First-principles data

Experiment gives unstrained CuInS2 (chalcopyrite, I-42d) a band gap of 1.5 eV. Calculations on roquesite (copper indium sulfide) ((001) plane strained biaxially by +2%) with GW (G0W0@HSE06) yield a calculated lowest direct bandgap of 0.988 eV.

With HSE06, we obtain for ScLaMgO$_4$ [Aem2, No. 39] a calculated lowest direct bandgap of 5.128 eV.

Calculations on Li2ThBi2 [P-3m1] (at 1 GPa) with HSE12+SOC yield a calculated lowest direct bandgap of 0.780 eV.

Calculations on BaCaAgBi [F-43m] with evGW0@r²SCAN yield a calculated lowest direct bandgap of 0.668 eV.

With vdW-DF, we obtain for a (100) film of Mg2TaN3 (about 10 Å thick ({11-20} on the underlying hexagonal axes), with Ca for the outermost Mg) a calculated lowest direct bandgap of 2.337 eV.

Calculations on AuKS$_3$(001) surface [C2/c, No. 15] (film thickness 10.3 Å) with HSE06 yield a calculated lowest direct bandgap of 3.186 eV.

Calculations on Y$_2$TeSeF$_2$ [C2/m, No. 12] ((010) plane strained biaxially by +0.5%) with DD-RSH-CAM yield a calculated lowest direct bandgap of 1.994 eV.

With DSH, we obtain for SnNBr [R$\bar{3}$m, No. 166] a calculated lowest direct bandgap of 2.006 eV.

Experimentally, GeO2 (P42/mnm) has a band gap of 4.68 eV (rutile, 10 K, optical absorption). Calculations on rutile germanium dioxide with PBEsol yield a calculated lowest direct bandgap of 1.574 eV.

Calculations on Cl [Cmce] (+0.75% uniaxial strain along [100]) with GW (G0W0@HSE06) yield a calculated lowest direct bandgap of 7.008 eV.

With r²SCAN+D3(BJ), we obtain for C$_4$H$_8$N$_2$O$_3$ [P2$_1$, No. 4] a calculated lowest direct bandgap of 4.891 eV.

With DD-RSH-CAM, we obtain for BaCsSb [P4/nmm, No. 129] a calculated lowest direct bandgap of 1.776 eV.